Simulation summary

When ZnIn2SnSb4 (I-42m, No. 121) is calculated with r²SCAN+rVV10, the G-modulus is 24.4 GPa, the Young's modulus of elasticity is 62.6 GPa, the Poisson's ratio is 0.28, the density is 5.69 g cm⁻³, the inverse volume compressibility is 47.7 GPa and the elastic anisotropy index Aᵁ is 0.59.

We ran DFT-r2SCAN on TiW7 (Im-3m) and found that its G-modulus is 133 GPa, its Young's modulus of elasticity is 347 GPa, its Poisson's ratio is 0.30, its density is 17.5 g cm⁻³, its inverse volume compressibility is 295 GPa and its elastic anisotropy index Aᵁ is 0.09.

When GdAg14Cd6GaSn6Te14Se14 (P1, No. 1) is calculated with r²SCAN+rVV10, the G-modulus is 12 GPa and the Young's modulus of elasticity is 34 GPa.

When TaMnFeCo (F-43m, No. 216) is calculated with DFT-r2SCAN, the G-modulus is 87.7 GPa, the Young's modulus of elasticity is 231 GPa, the Poisson's ratio is 0.31, the density is 11.3 g cm⁻³, the inverse volume compressibility is 207 GPa and the elastic anisotropy index Aᵁ is 0.90.

We ran r²SCAN+U on MgCrF4 (C2/c, No. 15) and found that its G-modulus is 36.3 GPa, its Young's modulus of elasticity is 91.2 GPa, its Poisson's ratio is 0.26, its density is 3.56 g cm⁻³, its inverse volume compressibility is 53.0 GPa and its elastic anisotropy index Aᵁ is 1.4.

When Ni2ZnAl (P4/mmm, No. 123) is calculated with DFT-r2SCAN, the G-modulus is 55.7 GPa, the Young's modulus of elasticity is 151 GPa, the Poisson's ratio is 0.35, the density is 7.47 g cm⁻³, the inverse volume compressibility is 172 GPa and the elastic anisotropy index Aᵁ is 8.9.

In the lab, Cu3SbSe4 (I-42m) shows a shear modulus of 19 GPa (298 K), a Young's modulus of 53 GPa (298 K), a Poisson's ratio of 0.3 (polycrystal, 96.6% dense, 295 K, from measured sound velocities) and a density of 5.77 g/cm³ (stannite type, 298 K). When Cu3SbSe4 (I-42m, No. 121) is calculated with DFT-r2SCAN, the G-modulus is 23.7 GPa, the Young's modulus of elasticity is 63.4 GPa, the Poisson's ratio is 0.34, the density is 5.76 g cm⁻³, the inverse volume compressibility is 65.4 GPa and the elastic anisotropy index Aᵁ is 0.75.

We ran DFT-r2SCAN on magnesium telluride (F-43m, No. 216) and found that its G-modulus is 14 GPa and its Young's modulus of elasticity is 36 GPa.

When Hf4BN2 (R-3m) is calculated with DFT-r2SCAN, the G-modulus is 134 GPa and the Young's modulus of elasticity is 329 GPa.

When TcTe2O6 (P-42_1m, No. 113) is calculated with DFT-r2SCAN, the G-modulus is 42 GPa and the Young's modulus of elasticity is 103 GPa.

We ran DFT-r2SCAN on FeRh2Cu (Fm-3m, No. 225) and found that its G-modulus is 74.3 GPa, its Young's modulus of elasticity is 200 GPa, its Poisson's ratio is 0.34, its density is 10.4 g cm⁻³, its inverse volume compressibility is 212 GPa and its elastic anisotropy index Aᵁ is 3.0.

We ran DFT-r2SCAN on LiPdIn2 (Fm-3m, No. 225) and found that its G-modulus is 32.7 GPa, its Young's modulus of elasticity is 86.4 GPa, its Poisson's ratio is 0.32, its density is 8.10 g cm⁻³, its inverse volume compressibility is 81.2 GPa and its elastic anisotropy index Aᵁ is 3.1.